Calculated properties

β-V3S was studied in r2SCAN, where its heat capacity at 50 K and constant volume equals 9.2 J/(mol K), its heat capacity at 100 K and constant volume equals 38.8 J/(mol K), its heat capacity at 200 K and constant volume equals 74.0 J/(mol K), its heat capacity at 298 K and constant volume equals 86.4 J/(mol K), its heat capacity at 600 K and constant volume equals 96.0 J/(mol K) and its heat capacity at 1000 K and constant volume equals 98.4 J/(mol K).
Ba3Ga3NbSi2O14 (space group #150) was studied in r2SCAN, harmonic, where its ratio of the frequencies just above and just below the lowest phonon gap in r2SCAN (1 for a gapless spectrum) equals 1.09, its vibrational zero-point energy at the r²SCAN level equals 71.6 meV/atom and its S_vib(298 K, r2SCAN) equals 476 J/(mol K).
Zr2Ti3Ir (space group #166) was studied in PBEsol+DMFT, where its electronic specific heat coefficient equals 16.302 mJ/(mol K²).
Within r2SCAN+rVV10, BiCdO2Cl (space group #11) is found to have a vibrational entropy S_vib at T = 50 K of 21.5 J/(mol K), a vibrational entropy S_vib at T = 100 K of 56.5 J/(mol K), a vibrational entropy S_vib at T = 200 K of 112.5 J/(mol K), a vibrational entropy S_vib at T = 298 K of 153.5 J/(mol K), a vibrational entropy S_vib at T = 600 K of 234.0 J/(mol K) and a vibrational entropy S_vib at T = 1000 K of 296.0 J/(mol K).
Co3Pd (space group #59) (keeping the Co3Ni lattice) was studied in PBEsol+DMFT, where its electronic specific heat coefficient equals 57.84 mJ/(mol K²).
Within r2SCAN+rVV10, Tl2MnSb2S6 (space group #12) is found to have a convex hull distance ΔE_hull of 78 meV/atom, a cohesive energy of 3.37 eV atom⁻¹, a density of states at the Fermi level of 0.40 per eV per atom, an unrenormalised electronic heat capacity coefficient of 10.4 mJ/(mol K²), a ρ_calc of 5.53 g/cm3 and a formation energy with SOC of -0.415 eV atom⁻¹.
Within PBEsol+DMFT, TaCrIr6 (space group #123) is found to have an electronic specific heat coefficient of 34.984 mJ/(mol K²).
Within r2SCAN+U, Ba3MgMo2O9 (space group #5) is found to have a heat capacity at 50 K and constant volume of 54 J/(mol K), a heat capacity at 100 K and constant volume of 140 J/(mol K), a heat capacity at 200 K and constant volume of 250 J/(mol K), a heat capacity at 298 K and constant volume of 302 J/(mol K), a heat capacity at 600 K and constant volume of 352 J/(mol K) and a heat capacity at 1000 K and constant volume of 366 J/(mol K).
PdSnSe3 (space group C2/m) was studied in r2SCAN+rVV10, where its heat capacity at 50 K and constant volume equals 47.0 J/(mol K), its heat capacity at 100 K and constant volume equals 85.0 J/(mol K), its heat capacity at 200 K and constant volume equals 111.5 J/(mol K), its heat capacity at 298 K and constant volume equals 118.5 J/(mol K), its heat capacity at 600 K and constant volume equals 123.0 J/(mol K) and its heat capacity at 1000 K and constant volume equals 124.0 J/(mol K).
Pt6AgZn (space group P4/mmm) was studied in r2SCAN, where its convex hull distance ΔE_hull equals 36 meV/atom, its cohesive energy equals 4.99 eV atom⁻¹, its density of states at the Fermi level equals 0.79 per eV per atom, its unrenormalised electronic heat capacity coefficient equals 14.80 mJ/(mol K²), its ρ_calc equals 18.34 g/cm3 and its formation energy with SOC equals -0.160 eV atom⁻¹.
Within r2SCAN, LaFeSi (space group #62) is found to have a convex hull distance ΔE_hull of 152 meV/atom, a cohesive energy of 4.81 eV atom⁻¹, a density of states at the Fermi level of 0.53 per eV per atom, an unrenormalised electronic heat capacity coefficient of 3.75 mJ/(mol K²) and a ρ_calc of 6.30 g/cm3.
Within r2SCAN, hcp Co (space group P63/mmc) is found to have a volume V at T = 300 K of 10.79 Å³ per atom, a density ρ at T = 300 K of 9.07 g/cm3, a bulk modulus K_0 in the static approximation of 229 GPa, a modulus of hydrostatic compression at a temperature of 0 K of 223 GPa, a modulus of hydrostatic compression at a temperature of 300 K of 214 GPa and an isobaric heat capacity at 300 K of 24.6 J/(mol K). Experimentally, it has a volume of 11.07 Å³/atom (diffraction), a density of 8.9 g/cm³ (α, hexagonal), a bulk modulus of 191.4 GPa (hcp) and a heat capacity of 24.4 J/(mol K) (hcp, 298 K).